Simulation summary

1. Zn2SnGeN4 [Pmn21]: r²SCAN phonon entropy Sph(50 K) 8.0 J/(mol K), phonon entropy Sph(100 K) 36.8 J/(mol K), phonon entropy Sph(200 K) 96.8 J/(mol K), phonon entropy Sph(298 K) 148.8 J/(mol K), phonon entropy Sph(600 K) 265.6 J/(mol K), phonon entropy Sph(1000 K) 361.6 J/(mol K)
2. BiRh3O6 (bismuth rhodium oxide) [Cmmm, #65]: r²SCAN ΔE_hull 3 meV/atom, cohesion energy 4.56 eV per atom, D(EF) 0.41 per eV per atom, bare electronic specific heat coefficient γ 9.6 mJ/(mol K²), crystal density 8.66 g cm⁻³, formation energy per atom including spin-orbit coupling -0.960 eV per atom
3. Y2NiRh3Ge4 [P-4m2]: r²SCAN ΔE_hull 80 meV/atom, cohesion energy 5.29 eV per atom, D(EF) 0.55 per eV per atom, bare electronic specific heat coefficient γ 12.9 mJ/(mol K²), crystal density 8.05 g cm⁻³
4. Ta4Co5IrAl6 intermetallic [Fmm2, #42]: PBEsol+DMFT electronic specific-heat coefficient γ 64.45 mJ/(mol K²)
5. BaHgGe2O6 [P-1, #2]: PET-MAD, harmonic, at constant volume, on a structure that the potential relaxed and DFT didn't constant-volume heat capacity CV at 298 K (MLIP, harmonic approximation) 192 J/(mol K)
6. Co3Pd2Ge3 (cobalt palladium germanide) [P3m1, #156], lattice parameters set to Co3Pd2Ni3 values: PBEsol+DMFT electronic specific-heat coefficient γ 24.232 mJ/(mol K²)
7. Hf2Nb4Ga3C3 (hafnium niobium gallium carbide) [C2/c, #15]: r²SCAN ΔE_hull 1 meV/atom, cohesion energy 6.52 eV per atom, D(EF) 0.29 per eV per atom, bare electronic specific heat coefficient γ 8.2 mJ/(mol K²), crystal density 9.03 g cm⁻³, formation energy per atom including spin-orbit coupling -0.707 eV per atom
8. Mg14SnSi [P-6m2]: r²SCAN ΔE_hull 95 meV/atom, cohesion energy 1.98 eV per atom, D(EF) 0.41 per eV per atom, bare electronic specific heat coefficient γ 15.5 mJ/(mol K²), crystal density 2.32 g cm⁻³, formation energy per atom including spin-orbit coupling 0.008 eV per atom
9. CaNbSi2O7 [C2, #5]: r²SCAN isochoric molar heat capacity at 50 K 22 J/(mol K), isochoric molar heat capacity at 100 K 69 J/(mol K), isochoric molar heat capacity at 200 K 142 J/(mol K), isochoric molar heat capacity at 298 K 185 J/(mol K), isochoric molar heat capacity at 600 K 242 J/(mol K), isochoric molar heat capacity at 1000 K 261 J/(mol K)
10. NbAs (niobium arsenide) [Pnma, #62]: PBEsol+DMFT electronic specific-heat coefficient γ 2.108 mJ/(mol K²) [experimental value: NbAs (I41md): Sommerfeld coefficient = 0.09 mJ/(mol K²) (below 7 K, by thermal relaxation calorimetry, on three single crystals together)]
11. K4MnMo4O15 [P-3]: r2SCAN+U isochoric molar heat capacity at 50 K 120 J/(mol K), isochoric molar heat capacity at 100 K 257 J/(mol K), isochoric molar heat capacity at 200 K 396 J/(mol K), isochoric molar heat capacity at 298 K 463 J/(mol K), isochoric molar heat capacity at 600 K 550 J/(mol K), isochoric molar heat capacity at 1000 K 578 J/(mol K)
12. Mg4Pt15Al intermetallic [P4/mmm, #123]: r²SCAN ΔE_hull 4 meV/atom, cohesion energy 5.43 eV per atom, D(EF) 0.87 per eV per atom, bare electronic specific heat coefficient γ 41.0 mJ/(mol K²), crystal density 16.82 g cm⁻³, formation energy per atom including spin-orbit coupling -0.614 eV per atom
13. AuBiSb2 (gold bismuth antimonide) [C2/m, #12]: r2SCAN+rVV10 ΔE_hull 53 meV/atom, cohesion energy 2.98 eV per atom, D(EF) 0.40 per eV per atom, bare electronic specific heat coefficient γ 3.76 mJ/(mol K²), crystal density 10.05 g cm⁻³, formation energy per atom including spin-orbit coupling 0.002 eV per atom
14. Ta3Al3B (tantalum aluminum boride) [Fd-3m, #227]: r²SCAN ΔE_hull 90 meV/atom, cohesion energy 6.24 eV per atom, D(EF) 0.29 per eV per atom, bare electronic specific heat coefficient γ 4.83 mJ/(mol K²), crystal density 10.06 g cm⁻³, formation energy per atom including spin-orbit coupling -0.415 eV per atom
15. AcPdP (actinium palladium phosphide) [P-6m2, #187]: r²SCAN ΔE_hull 12 meV/atom, cohesion energy 5.04 eV per atom, D(EF) 0.23 per eV per atom, bare electronic specific heat coefficient γ 1.65 mJ/(mol K²), crystal density 8.83 g cm⁻³, formation energy per atom including spin-orbit coupling -1.371 eV per atom
16. ThReB4 (thorium rhenium boride) [Cmmm, #65]: r²SCAN ΔE_hull 0.0 meV/atom, cohesion energy 6.96 eV per atom, D(EF) 0.21 per eV per atom, bare electronic specific heat coefficient γ 2.94 mJ/(mol K²), crystal density 11.45 g cm⁻³, formation energy per atom including spin-orbit coupling -0.574 eV per atom
17. Ru3Al2B2 (ruthenium aluminum boride) [Cmmm, #65], (100)-oriented surface, slab thickness = 4.5 Å: PBEsol+DMFT electronic specific-heat coefficient γ 16.849 mJ/(mol K²)
18. Ti2Fe3Ir intermetallic [P63/mmc, #194]: r²SCAN ΔE_hull 94 meV/atom, cohesion energy 5.43 eV per atom, D(EF) 0.91 per eV per atom, bare electronic specific heat coefficient γ 12.90 mJ/(mol K²), crystal density 9.08 g cm⁻³, formation energy per atom including spin-orbit coupling -0.357 eV per atom
19. Y2Cu2Ge3 (yttrium copper germanide) [Cmcm, #63]: r²SCAN ΔE_hull 12 meV/atom, cohesion energy 4.63 eV per atom, D(EF) 0.22 per eV per atom, bare electronic specific heat coefficient γ 3.57 mJ/(mol K²), crystal density 6.83 g cm⁻³
20. Sc3P2Te [P63/mmc]: r²SCAN ΔE_hull 0.0 meV/atom, cohesion energy 5.18 eV per atom, D(EF) 0.27 per eV per atom, bare electronic specific heat coefficient γ 3.84 mJ/(mol K²), crystal density 4.33 g cm⁻³, formation energy per atom including spin-orbit coupling -1.654 eV per atom
21. D019 YMg3: PBEsol lowest q = 0 optical phonon frequency ν_opt (minus sign if imaginary) 65.93 1/cm, average linear thermal expansion coefficient at 300 K 16.88 10⁻⁶/K, CTE perpendicular to c at 300 K 15.76 10⁻⁶/K, linear thermal expansion coefficient parallel to the c axis at 300 K 19.14 10⁻⁶/K, thermodynamic Grüneisen parameter γth at 300 K 1.315, Cp at 300 K 98.36 J/(mol K)
22. langasite-type STGS (Sr3Ga3TaSi2O14): harmonic phonons in HSE06 (as a correction to r2SCAN's) lattice vibrational entropy at 298 K from HSE06 harmonic phonons 458 J/(mol K), CV (298 K, harmonic, HSE06) 416 J/(mol K), high-to-low edge ratio of the lowest-lying vibrational band gap with the HSE06 hybrid functional (1 for a gapless spectrum) 1.02, highest zone-centre mode wavenumber from HSE06 neglecting LO/TO splitting 1007 1/cm, wavenumber of the largest imaginary mode at the HSE06 level (written as negative, 0 if absent) 0 1/cm, lowest ω_opt(Γ) from HSE06 (< 0 if imaginary) 61 1/cm
23. YbNb(PO4)2 [C2/m, #12]: r²SCAN ΔE_hull 84 meV/atom, cohesion energy 5.91 eV per atom, D(EF) 0.67 per eV per atom, bare electronic specific heat coefficient γ 19.1 mJ/(mol K²), crystal density 4.93 g cm⁻³, formation energy per atom including spin-orbit coupling -2.752 eV per atom
24. PdAl2O4 (palladium aluminate) [P2/m, #10]: PET-MAD, harmonic, on a structure that the potential relaxed and DFT didn't edge ratio ν_high/ν_low of the lowest-lying vibrational band gap predicted by an ML potential (1 for a gapless spectrum) 1, ZPE (MLIP) 83.7 meV/atom, S_vib (298 K, MLIP) 98.0 J/(mol K)